First-principles data

Formula	Symmetry	measured	Functional	Mean atomic volume [A^3/atom]
cesium metavanadate (CsVO$_{3}$)	#74	CsVO3 (Pbcm): volume = 19.11 Å³/atom (diffraction)	DFT (r2SCAN)	20.4
BeSnS2	P3m1	-	DFT-LDA	20.8
Ba1 O6 Pb1 Zr2	#38	-	DFT (PBEsol)	14.6
potassium hexafluorotantalate (KTaF$_{6}$)	#148	-	PBE0	16.7